Simulation summary

MgGaGe (space group P4/nmm) | r²SCAN, from the Fermi surface | mean plasma energy ħω_p 7.31 eV
lithium zinc nitride (LiZnN) (space group F-43m) | r²SCANh | E_form -0.4 eV/atom; vs observed: formation enthalpy = -137 kJ/mol (powder, high-temperature oxide melt drop solution calorimetry)
ordered In₀.₅GaAl₀.₅O₃ (space group Cm), neutral Vac_Ga (site 1 of 2), 30-atom cell | PBE | net spin magnetization integrated over the cell 3 Bohr magnetons | maximum spin magnetic moment on a single atom 0.350 Bohr magnetons
WGeC₂ (space group P3m1) | PBEsol | minimum optical phonon frequency ω_min at the Γ point (imaginary modes negative) 102.0 cm-1
YCuZn (space group Pnma) | r2SCAN | net spin moment 0.0 Bohr magnetons per atom
KGeBrF2 (space group P21/m) | r²SCAN+rVV10 | mass per unit volume 3.29 g/cc | energy above the convex hull of competing phases 69 meV per atom | cohesive energy 3.80 eV/atom
Cs3AuSn4 (space group Pmmn) | HSE06 | theoretical minimum vertical gap between the valence and conduction bands 1.22 eV
AgI₂ (space group R-3m) | an independent-particle absorption spectrum (r²SCAN+rVV10, shifted to HSE06's gap) | 589 nm birefringence 0.952 | index of refraction at 589 nm 2.38 | theoretical optical absorption edge minus bandgap 1.50 eV
rhodium(III) oxide (Rh₂O₃) (space group C2/m) | DD-r²SCANH with spin-orbit coupling | smallest vertical gap relative to the band gap Eg, both from DD-r2SCANH 0.00 eV
melilite Sr₂CoSi₂O₇ | r²SCAN+U | E_form -3.0 eV/atom
Ge3C (space group P-4m2) | PBEsol | ΘD (elastic) 438.3 K
ordered TlHg₀.₅Zn₀.₅S₂ (space group P3m1) | r²SCAN+rVV10, averaged at 300 K | average hole effective mass 0.69 m0
TaMo (space group P4/nmm) | r2SCAN | bulk resistivity at room temperature 6 μΩ-cm
CoTl₂O₄ (space group Cmcm) | PBE+U | maximum spin magnetic moment on a single atom 2.650 Bohr magnetons
Cs₂CaI₄ (110) surface (space group I4/mmm) | r²SCAN+rVV10 | γ_surf 0.2 J/m2
B₂NP (space group P3m1) | GFN1-xTB (tight binding) | effective mass of electrons 0.74 m0